Simulation summary

crystal & symmetry & case & theory & result & experiment \\
\hline
ThCr2Si2-type BaCo2As2 & I4/mmm & double counting: fixed, kelvin: 600 & PBEsol+DMFT at 600 K with a fixed double counting, paramagnetic & paramagnet's gap by DMFT 0.0 eV; mass enhancement by DMFT 1.5; electronic heat capacity coefficient γ by DMFT, per formula unit 26.4 mJ/(mol K²); paramagnet's largest lasting local moment along one axis by DMFT 0.3 μB; largest instantaneous local moment along one axis by DMFT 1.46 μB & BaCo2As2 (I4/mmm): band gap 0 eV (metallic, no gap), Sommerfeld coefficient 44.4 mJ/(mol K²) (below 10 K, by relaxation calorimetry, on a single crystal) \\
hexagonal YCo3B2 & P6/mmm & double counting: fixed, kelvin: 600 & PBEsol+DMFT at 600 K with a fixed double counting, paramagnetic & paramagnet's gap by DMFT 0.0 eV; mass enhancement by DMFT 1.3; electronic heat capacity coefficient γ by DMFT, per formula unit 9.4 mJ/(mol K²); paramagnet's largest lasting local moment along one axis by DMFT 0.2 μB; largest instantaneous local moment along one axis by DMFT 1.42 μB & YCo3B2 (P6/mmm): band gap 0 eV (a metal, no gap), Sommerfeld coefficient 13.92 mJ/(mol K²) (specific heat) \\
LaNiO3 & Pm-3m & double counting: following, kelvin: 300 & PBEsol+DMFT at 300 K, paramagnetic & paramagnet's gap by DMFT 0.0 eV; mass enhancement by DMFT 2.8; electronic heat capacity coefficient γ by DMFT, per formula unit 8.1 mJ/(mol K²); paramagnet's largest lasting local moment along one axis by DMFT 0.3 μB; largest instantaneous local moment along one axis by DMFT 1.32 μB & LaNiO3 (R-3c): band gap 0 eV (a metal, no gap), Sommerfeld coefficient 11.7 mJ/(mol K²) (on a single crystal) \\
LaFe4Sb12 & Im-3 & double counting: fixed, kelvin: 600 & PBEsol+DMFT at 600 K with a fixed double counting, paramagnetic & paramagnet's gap by DMFT 0.0 eV; mass enhancement by DMFT 1.4; electronic heat capacity coefficient γ by DMFT, per formula unit 65.3 mJ/(mol K²); paramagnet's largest lasting local moment along one axis by DMFT 0.4 μB; largest instantaneous local moment along one axis by DMFT 1.71 μB & LaFe4Sb12 (Im-3): band gap 0 eV (a metal, no gap), Sommerfeld coefficient 122.1 mJ/(mol K²) (at low temperatures, by thermal-relaxation calorimetry, on a polycrystal) \\
hexagonal lithium iron arsenide & P-62m & double counting: fixed, kelvin: 600 & PBEsol+DMFT at 600 K with a fixed double counting, paramagnetic & paramagnet's gap by DMFT 0.0 eV; mass enhancement by DMFT 4.9; electronic heat capacity coefficient γ by DMFT, per formula unit 60.3 mJ/(mol K²); paramagnet's largest lasting local moment along one axis by DMFT 2.1 μB; largest instantaneous local moment along one axis by DMFT 2.47 μB & LiFeAs (P4/nmm): Sommerfeld coefficient 9.99 mJ/(mol K²) (above the critical temperature, by relaxation calorimetry, on a single crystal) \\
tetragonal LiFeP & P4/nmm & double counting: fixed, kelvin: 600 & PBEsol+DMFT at 600 K with a fixed double counting, paramagnetic & paramagnet's gap by DMFT 0.0 eV; mass enhancement by DMFT 1.7; electronic heat capacity coefficient γ by DMFT, per formula unit 7.2 mJ/(mol K²); paramagnet's largest lasting local moment along one axis by DMFT 0.5 μB; largest instantaneous local moment along one axis by DMFT 1.84 μB & LiFeP (P4/nmm): Sommerfeld coefficient 16.08 mJ/(mol K²) (at low temperatures, from the heat capacity above Tc, on a polycrystal) \\
TlNi2Se2 & I4/mmm & double counting: fixed, kelvin: 600 & PBEsol+DMFT at 600 K with a fixed double counting, paramagnetic & paramagnet's gap by DMFT 0.0 eV; mass enhancement by DMFT 1.7; electronic heat capacity coefficient γ by DMFT, per formula unit 22.0 mJ/(mol K²); paramagnet's largest lasting local moment along one axis by DMFT 0.3 μB; largest instantaneous local moment along one axis by DMFT 1.05 μB & TlNi2Se2 (I4/mmm): band gap 0 eV (metallic, no gap), Sommerfeld coefficient 40 mJ/(mol K²) (roughly, from the heat capacity, on a single crystal) \\
cubic SrRuO3 & Pm-3m & double counting: following, kelvin: 600 & PBEsol+DMFT at 600 K, paramagnetic & paramagnet's gap by DMFT 0.0 eV; mass enhancement by DMFT 2.3; electronic heat capacity coefficient γ by DMFT, per formula unit 38.8 mJ/(mol K²); paramagnet's largest lasting local moment along one axis by DMFT 1.1 μB; largest instantaneous local moment along one axis by DMFT 1.79 μB & SrRuO3 (Pnma): band gap 0 eV (a metal, no gap), Sommerfeld coefficient 33 mJ/(mol K²) \\
monoclinic NaCo2O4 & C2/m & double counting: following, kelvin: 600 & PBEsol+DMFT at 600 K, paramagnetic & paramagnet's gap by DMFT 0.0 eV; mass enhancement by DMFT 1.7; electronic heat capacity coefficient γ by DMFT, per formula unit 21.0 mJ/(mol K²); paramagnet's largest lasting local moment along one axis by DMFT 0.4 μB; largest instantaneous local moment along one axis by DMFT 1.32 μB & NaCo2O4 (P63/mmc): Sommerfeld coefficient 49.98 mJ/(mol K²) (approximate value) \\
γ′-Ni3Ga & - & double counting: fixed, kelvin: 600 & PBEsol+DMFT at 600 K with a fixed double counting, paramagnetic & paramagnet's gap by DMFT 0.0 eV; mass enhancement by DMFT 1.7; electronic heat capacity coefficient γ by DMFT, per formula unit 22.6 mJ/(mol K²); paramagnet's largest lasting local moment along one axis by DMFT 0.2 μB; largest instantaneous local moment along one axis by DMFT 1.01 μB & Ni3Ga (Cu3Au type, Pm-3m): band gap 0 eV (a metal, no gap), Sommerfeld coefficient 24 mJ/(mol K²) \\
marcasite-type cobalt ditelluride & - & - & PBEsol+DMFT at 600 K with a fixed double counting, paramagnetic & paramagnet's gap by DMFT 0.0 eV; mass enhancement by DMFT 1.8; electronic heat capacity coefficient γ by DMFT, per formula unit 13.0 mJ/(mol K²); largest instantaneous local moment along one axis by DMFT 1.44 μB; paramagnet's largest lasting local moment along one axis by DMFT 0.5 μB & band gap 0 eV (a metal, no gap), Sommerfeld coefficient 12.45 mJ/(mol K²) (below 7 K, from the heat capacity, on a single crystal) \\